First-principles data

crystal; symmetry; system; functional; remark; volume [Å³/atom]; experiment
MnPtCoGe; F-43m, No. 216; -; MACE-MPA-0 (machine-learned potential); -; 13.7; -
Ta2VN3; Amm2, No. 38; -; r2SCAN meta-GGA; -; 10.1; -
NbPdAs8; P-31c; -; r2SCAN+rVV10; -; 19.1; -
CsCl-type ZrIr; -; -; SCAN; -; 17.6; volume 18.26 Å³/atom (diffraction)
La5As4Sb; I4/mmm, No. 139; -; GGA-PBEsol; -; 29.5; -
Pb3Sn2Se5; I4/mmm; -; PET-OMat-S (machine-learned potential); -; 29.2; -
TlBi3O4Br2; Amm2, No. 38; -; r2SCAN meta-GGA; -; 21.3; -
Cr4CoGaS8; F-43m, No. 216; -; MACE-MPA-0 (machine-learned potential); -; 17.7; -
rock-salt CaO; Fm-3m; -3% biaxial strain in the (111) plane; AM05; -; 13.0; unstrained CaO (Fm-3m): volume 13.94 Å³/atom (298 K, diffraction)
AgBiTeO6; P-31c, No. 163; -; r2SCAN meta-GGA; -; 14.2; -
NiNbGe2; P4/nmm; spins ferromagnetic; DFT-LDA; doubtful; 14.4; -
TlRu(PO4)2; R-3, No. 148; -; r2SCAN meta-GGA; -; 14.2; -
La8P3OTe4; R-3m, No. 166; -; r2SCAN+rVV10; -; 29.0; -
MgScCu2Ga2; P-3m1, No. 164; -; PET-OMAD-S (machine-learned potential); -; 15.7; -
Pt2NiAl3; P-4m2; at 8 GPa; PET-OMat-S (machine-learned potential); -; 15.9; -
C10H6Te2; P-1, No. 2; -; r2SCAN+rVV10; -; 12.5; volume 13.11 Å³/atom (298 K, diffraction)